Experimental results

[experimental] C3H4ON2S (P-1, 22 atoms per cell, 123 K, diffraction): unit cell volume = 232.4 Å³